DFT results

r2SCAN predicts that tetragonal BCaCuN (P4/nmm) has a bulk modulus of 120 GPa.

r2SCAN gives CaNiAl5 (P4/mmm) a bulk modulus of 84 GPa.

r2SCAN gives tetragonal NiPdPtTa (I$\bar{4}$m2) a bulk modulus of 255 GPa.

PET-OMat-S (machine-learned potential) predicts that monoclinic CrIr$_{6}$Mn$_{3}$Nb$_{2}$ (C2/m) has a bulk modulus of 190 GPa.

r2SCAN predicts that ZrCuSiAs-type AsLaOZn has a bulk modulus of 75 GPa.

r²SCAN+rVV10 gives Ba2OSe (Pmn21) a bulk modulus of 49 GPa.

r2SCAN gives monoclinic Zn$_{3}$TeO$_{6}$ (trizinc tellurate) (C2/c) a bulk modulus of 152 GPa.

PET-OMAD-S (machine-learned potential) gives Mo (Im-3m) a bulk modulus of 259 GPa. Experiment gives Mo (Im-3m) a bulk modulus of 260.7 GPa (ultrasonic interferometry).

r2SCAN predicts that BaAgAu4Sn2 (R-3m) has a bulk modulus of 64 GPa.

PET-OMat-S (machine-learned potential) gives PtHgF6 (R-3) a bulk modulus of 25 GPa.

PET-MAD-S 1.6 (machine-learned potential) gives orthorhombic AlAs$_{2}$B$_{3}$N$_{2}$ (Cmm2) a bulk modulus of 158 GPa.

r2SCAN gives β-gallium sesquioxide (C2/m) a bulk modulus of 182 GPa. Experimentally, it has a bulk modulus of 182.6 GPa (single crystal, resonant ultrasound spectroscopy).